Values from experiment

C4H9O2NS (P-1, 34 atoms per cell, 255 K, diffraction) | measured | conventional cell volume 302.1 Å³, or 8.89 Å³ per atom
PdSb (NiAs type, P63/mmc, Z = 2) | measured | conventional cell volume 80.55 Å³, or 20.14 Å³ per atom
LaIn2Pd (Cmcm, Z = 4, diffraction) | measured | conventional cell volume 371.9 Å³, or 23.24 Å³ per atom
NpSeO (P4/nmm, 6 atoms per cell, 100 K, diffraction) | measured | conventional cell volume 103.8 Å³, or 17.31 Å³ per atom
Ni2MnSn (D0_3, Fm-3m, 16 atoms per cell) | measured | conventional cell volume 220.9 Å³, or 13.81 Å³ per atom
Ca6Cu2Sn7 (C2/m, Z = 2, 293 K, diffraction) | measured | conventional cell volume 803.4 Å³, or 26.78 Å³ per atom
C6H5O4NS (P21/c, 68 atoms per cell, 190 K, diffraction) | measured | conventional cell volume 747.4 Å³, or 10.99 Å³ per atom
BaV4As4O19 (Pnma, Z = 4, diffraction) | measured | conventional cell volume 1479 Å³, or 13.21 Å³ per atom
CuRh2O4 (tetragonally distorted spinel, I41/amd, Z = 4, 300 K, neutron powder diffraction) | measured | conventional cell volume 301.5 Å³, or 10.77 Å³ per atom
AgC6F5 (Cmcm, Z = 4, 173 K, diffraction) | measured | conventional cell volume 631.4 Å³, or 13.15 Å³ per atom
RbBiC4S4N4 (P21212, 28 atoms per cell, diffraction) | measured | conventional cell volume 560.6 Å³, or 20.02 Å³ per atom
Ba19In9N9 (C2/m, 148 atoms per cell, 293 K, diffraction) | measured | conventional cell volume 4589 Å³, or 31.00 Å³ per atom
PrH22C4O10Cl3 (P-1, 80 atoms per cell, 293 K, diffraction) | measured | conventional cell volume 776.3 Å³, or 9.70 Å³ per atom
Na4Al3Ge3IO12 (P-43n, 46 atoms per cell, diffraction) | measured | conventional cell volume 772.5 Å³, or 16.79 Å³ per atom
Sr2CuWO6 (I4/m, 20 atoms per cell, diffraction) | measured | conventional cell volume 246.4 Å³, or 12.32 Å³ per atom
Ca3Al7Ag2 (R-3m, hexagonal axes, 36 atoms per cell, diffraction) | measured | conventional cell volume 731.2 Å³, or 20.31 Å³ per atom
NiH12Br2O14 (P-3, 29 atoms per cell, diffraction) | measured | conventional cell volume 277 Å³, or 9.55 Å³ per atom
LuAgSn (P63mc, Z = 2, Guinier X-ray powder diffraction) | measured | conventional cell volume 134.6 Å³, or 22.43 Å³ per atom
ZrFe2 (C15 Laves, Fd-3m, 24 atoms per cell, polycrystal, X-ray diffraction) | measured | conventional cell volume 354 Å³, or 14.75 Å³ per atom
C9H5F6IN (P-1, Z = 2, 273 K, diffraction) | measured | conventional cell volume 560.6 Å³, or 12.74 Å³ per atom
LaClO (P4/nmm, Z = 2) | measured | conventional cell volume 116.6 Å³, or 19.44 Å³ per atom
C10H10Br2Cl4N2O2U (C2/m, 62 atoms per cell, 293 K, diffraction) | measured | conventional cell volume 937.1 Å³, or 15.11 Å³ per atom
UIr2 (C15, Fd-3m, 24 atoms per cell) | measured | conventional cell volume 421.1 Å³, or 17.55 Å³ per atom
K2Pb(SeO4)2 (R-3m, hexagonal axes, Z = 3, 298 K, powder X-ray diffraction) | measured | conventional cell volume 595.9 Å³, or 15.28 Å³ per atom